Simulation summary

Measurements on undoped MgGeO3 (Pbca) find an optical gap of 5.68 eV (polycrystal, 295 K, diffuse reflectance). With GW (G₀W₀@r2SCAN), we obtain for a S substitutional on O (4-fold site) in post-perovskite magnesium metagermanate (#63) (1-in-18 replacement) a calculated widest band gap in the vicinity of the Fermi level of 3.728 eV and a calculated gap between the highest occupied and lowest unoccupied levels of 3.728 eV.

Measurements on undoped Th3N4 (R-3m) find a band gap of 1.7 eV. Calculations on a neutral Th monovacancy (6-fold site) in trithorium tetranitride (#166) (28-atom simulation cell) with PBEsol (remark: doubtful) yield a calculated widest band gap in the vicinity of the Fermi level of 1.290 eV.

Experiment gives ZnTe (F-43m) a band gap of 2.26 eV (bulk). Calculations on ZnTe (F-43m) with evGW0@r2SCAN yield a calculated widest band gap in the vicinity of the Fermi level of 2.486 eV and a calculated gap between the highest occupied and lowest unoccupied levels of 2.486 eV.

Calculations on ordered Ga0.75Al0.25P0.5As0.5 (#42) with optB88-vdW yield a calculated widest band gap in the vicinity of the Fermi level of 1.270 eV and a calculated gap between the highest occupied and lowest unoccupied levels of 1.270 eV.

With HSE06, we obtain for an Al substitutional on Be in BeNaP (#187) (12.5% Al doping) a calculated widest band gap in the vicinity of the Fermi level of 0.937 eV and a calculated gap between the highest occupied and lowest unoccupied levels of 0.000 eV.

With HSE06, we obtain for a Sn substitutional on Sb (site 3 of 4) in Al2In5Sb7 (#44) (1-in-14 replacement) a calculated widest band gap in the vicinity of the Fermi level of 0.345 eV and a calculated gap between the highest occupied and lowest unoccupied levels of 0.000 eV.

Calculations on a neutral Se vacancy (site 3 of 6) in Ga8TeSe6S (P3m1) (48-atom cell) with r2SCAN+D3(BJ) yield a calculated widest band gap in the vicinity of the Fermi level of 0.309 eV and a calculated gap between the highest occupied and lowest unoccupied levels of 0.309 eV.

Calculations on Se substituting for S (site 2 of 2) in MgCd2S3 (Immm) (1 in 15) with HSE06 yield a calculated widest band gap in the vicinity of the Fermi level of 1.505 eV and a calculated gap between the highest occupied and lowest unoccupied levels of 1.505 eV.